formula, space group, system, theory, result, observed
Nb3Si1.5B0.5, "P4/mbm, tetragonal", random alloy, r2SCAN, volume 15 Å³/atom, -
CuPO3, "R-3, rhombohedral", -, r2SCAN, energy above hull 73 meV/atom; cohesive energy 4.86 eV/atom; density 3.08 g/cm³, -
MnCsPO3F3, "C2221, orthorhombic", -, r2SCAN+U, electron density of states mass 6.8 m_e; effective density of conduction states at 300 K 4.4e+20 per cm³; distance to the next conduction band of its spin 0.33 eV; hole mass 39 m_e; hole density of states mass 10 m_e; effective density of valence states at 300 K 8.5e+20 per cm³, -
Al3AgLa, "I-4m2, tetragonal", -, r2SCAN, elastic constant (C11) 133 GPa; elastic constant (C12) 37.1 GPa; elastic constant (C13) 59.0 GPa; elastic constant (C33) 136 GPa; elastic constant (C44) 57.3 GPa; elastic constant (C66) 46.7 GPa, -
CaIrSi3, I4mm, -, PBEsol with spin–orbit coupling, electron phonon coupling lambda 0.55; three lowest branches share of lambda 35 %; superconducting temperature 2.3 K; superconducting temperature anisotropic 2.4 K; superconducting temperature by McMillan's formula 2.7 K; superconducting temperature by Allen and Dynes formula 2.7 K, "electron–phonon coupling constant = 0.56 (noncentrosymmetric tetragonal, CeIrSi3 structure type, single crystal, by McMillan's formula, specific heat with McMillan inversion), superconducting temperature = 3.6 K (from the specific heat's onset, on a multiphase polycrystal)"
Cr5Re, "Cmmm, orthorhombic", -, PBEsol, energy of formation 0.0 eV/atom, -
ε-vanadium oxyphosphate, "Cc, monoclinic", calculated at 600 K, r2SCAN, median speed (heat carriers along the worst direction) 1.8 km/s; median lifetime (heat carriers along the worst direction) 1.8 ps, -
BaAg12, I4/mmm, -, r2SCAN, unscreened plasma energy of free electrons 4.95 eV; least unscreened plasma energy over polarisations 4.57 eV; lowest plasmon 7.18 eV; plasmonic quality −ε1/ε2 at 633 nm 2.2; sunlight absorbed by an opaque piece 20 %; daylight through a 10 nm film 43 %, -